Computed values

## tetragonal Cu3SnS4 (copper tin sulfide) in I-42m, tetragonal
DFT (LDA) results
V/N: 18.2 Å³/atom

## rock-salt SrTe in Fm-3m, +1.2% biaxial strain in the (110) plane
GW (G0W0@PBE) results
calculated minimum direct band gap: 3.503 eV
experiment: unstrained SrTe (Fm-3m): smallest direct gap 3.6 eV (optical spectroscopy)

## orthorhombic PbZrO3 (lead zirconium oxide) in Amm2, orthorhombic
vdW-DF-cx results
formation energy per atom: -2.71 eV per atom

## tetragonal FeIrSbO6 in P-421m, tetragonal
DFT (r2SCAN) results
V/N: 10.9 Å³/atom

## monoclinic RbTlWO4 (rubidium thallium tungsten oxide) in C2/c, monoclinic
DFT (r2SCAN) results
net spin moment: 0.00 μB/atom

## delafossite CuRhO2 in R-3m, rhombohedral
PET-OMat-S (machine-learned potential) results
compression modulus: 157 GPa

## monoclinic Na4MgGe2Se6 in C2, monoclinic
DFT (r2SCAN) results
ε_∞ (r2SCAN): 5.32

## Heusler YAu2In in Fm-3m, cubic
r2SCAN, for the best-conducting or the mean polarisation results
lowest plasmon energy for the most conductive or the average polarisation: 12.13 eV